Simulation summary

Calculations on 4H-SnS2 with r²SCAN+rVV10 yield a computed E_g^dir of 1.848 eV. Experimentally, SnS2 (P-3m1) has a smallest direct gap of 2.88 eV (optical measurement).

With r2SCAN meta-GGA, we obtain for RbCsIn2Se4 [P-6m2, No. 187] a computed E_g^dir of 1.787 eV.

With evGW0@r²SCAN, we obtain for ZnTe [P6_422, No. 181] (-0.8% axial strain in the [1-100] direction) a computed E_g^dir of 1.544 eV. When unstrained ZnTe (F-43m) is measured, the band gap is 2.26 eV (bulk).

With r²SCAN0, we obtain for orthorhombic SiSe2 (pressure: 0.5 GPa) a computed E_g^dir of 3.796 eV.

Calculations on HfSn2GeO8 [Imm2, No. 44] with DD-r²SCANH yield a computed E_g^dir of 4.641 eV.

Calculations on FrKF2 [R-3m] (-3.6% biaxial strain in the (0001) plane, other dimensions held) with HSE06 hybrid DFT yield a computed E_g^dir of 7.326 eV.

Calculations on InBiSe2 [R3m, No. 160] (+1% axial strain in the [1-100] direction) with DSH (remark: doubtful: the k-points may have missed a band edge, or a crossing of bands) yield a computed E_g^dir of 0.594 eV.

With DD-RSH-CAM, we obtain for CsBaBi [P4/nmm, No. 129] (pressure: 3 GPa) a computed E_g^dir of 1.511 eV.

With HSE06 hybrid DFT, we obtain for Zn3MoO6 [R3, No. 146] ((0001)-plane biaxial strain: +2%, cell clamped out of plane) a computed E_g^dir of 3.351 eV.

With HSE06 hybrid DFT, we obtain for NaCl-type CdS a computed E_g^dir of 2.588 eV. Experimentally, CdS (P63mc) has a band gap of 2.45 eV (298 K).

Calculations on CsRbBrI [P4/mmm, No. 123] (-1% axial strain in the [100] direction) with B3PW91 yield a computed E_g^dir of 5.433 eV.

Calculations on CsKH2S2 [Pm, No. 6] ((100)-plane biaxial strain: +2%, cell clamped out of plane) with HSE06 hybrid DFT yield a computed E_g^dir of 3.960 eV.